DFT results

ordered In0.75Al0.25As0.5Sb0.5 (C2), substitutional silicon impurity at the aluminum site, 1 in every 5 substituted by r2SCAN meta-GGA → length of lattice vector a 8.821 Å, unit-cell edge length b 12.43 Å, c-axis length 6.241 Å, ⟨d⟩ from the doped site to its 4 NNs 2.518 Å, relative change in mean atomic volume 0.368 %
SnWTi2 (Cmcm) by r2SCAN meta-GGA → length of lattice vector a 6.301 Å, unit-cell edge length b 9.486 Å, c-axis length 4.591 Å, density 9.640 g/cc, mean nearest-neighbour distance 2.739 Å, min. Sn–1NN distance 2.758 Å
Cu5NiCo4 (Cm) by DFT (PBEsol) → length of lattice vector a 9.156 Å, unit-cell edge length b 2.450 Å, c-axis length 9.695 Å, density 9.355 g/cc, mean nearest-neighbour distance 2.425 Å, angle β between the conventional lattice vectors a and c 92.49 °
Te4O9 (R-3), substitutional arsenic impurity at the tellurium site (6-fold site), 1 in every 8 substituted by r²SCAN+D3(BJ) → length of lattice vector a 9.233 Å, c-axis length 14.18 Å, ⟨d⟩ from the doped site to its 6 NNs 1.834 Å, relative change in mean atomic volume -3.834 %
orthorhombic Nb2Bi2SrO9 by HSE06+D3 → length of lattice vector a 24.571 Å, unit-cell edge length b 5.500 Å, c-axis length 5.504 Å; vs observed: a = 25, b = 5.506, c = 5.506 Å (diffraction, on the paper's own axes)
hexagonal ZnS, uniaxial strain ε = -4.5% along [1-100] by r2SCAN meta-GGA → length of lattice vector a 3.697 Å, c-axis length 6.283 Å, density 4.216 g/cc, mean nearest-neighbour distance 2.308 Å, min. S–1NN distance 2.308 Å, first-shell S bond distance (max.) 2.328 Å; vs observed: unstrained ZnS (wurtzite 2H, P63mc): a = 3.82, c = 6.26 Å (synthetic), density = 4.09 g/cm³ (X-ray density)
cubic Laves phase Ir2Sc by AM05 → length of lattice vector a 7.311 Å; vs observed: a = 7.346 Å (C15 Cu2Mg type)
B2 FeTi by vdW-DF3-opt2 → length of lattice vector a 2.929 Å; vs observed: a = 2.97 Å (A2, probably ordered as B2 type)
Na3CrO4 (I-42m) by r2SCAN meta-GGA → length of lattice vector a 5.043 Å, c-axis length 9.168 Å, density 2.635 g/cc, mean nearest-neighbour distance 1.930 Å
Ti5In3 (P63/mcm), Ga substituting for In, 1 in 12 by r2SCAN meta-GGA → length of lattice vector a 8.017 Å, c-axis length 5.433 Å, ⟨d⟩ from the doped site to its 11 NNs 2.848 Å, relative change in mean atomic volume -1.135 %
Ga6AsSb5 (C2) by r2SCAN meta-GGA → length of lattice vector a 6.062 Å, unit-cell edge length b 18.15 Å, c-axis length 6.055 Å
IrTi2WO8 (Cmm2), P = 15 GPa by r2SCAN meta-GGA → length of lattice vector a 6.514 Å, unit-cell edge length b 6.538 Å, c-axis length 5.788 Å, density 8.080 g/cc, mean nearest-neighbour distance 1.917 Å, min. Ti–1NN distance 1.867 Å
Mo3Zn2O8 (P6_3mc) by DFT (PBEsol) → length of lattice vector a 5.744 Å, c-axis length 9.915 Å; vs observed: a = 5.773, c = 9.912 Å (18 K, diffraction)
Sb2AsS2 (C2/m) by r²SCAN+D3(BJ) → length of lattice vector a 10.85 Å, unit-cell edge length b 3.944 Å, c-axis length 12.51 Å, density 5.216 g/cc, mean nearest-neighbour distance 2.462 Å, angle β between the conventional lattice vectors a and c 114.5 °; vs observed: density = 5.21 g/cm³ (pääkkönenite, X-ray density)
Ga4Zn3PdSr2 (C222), substitutional tin impurity at the zinc site (5-fold site), 1 in every 9 substituted by DFT (PBEsol) → length of lattice vector a 6.200 Å, unit-cell edge length b 6.190 Å, c-axis length 10.49 Å, ⟨d⟩ from the doped site to its 5 NNs 2.787 Å, relative change in mean atomic volume 1.972 %
AlPSSe3 (P1) by HSE06 hybrid DFT → length of lattice vector a 5.836 Å, unit-cell edge length b 5.939 Å, c-axis length 6.090 Å, density 3.463 g/cc, mean nearest-neighbour distance 2.172 Å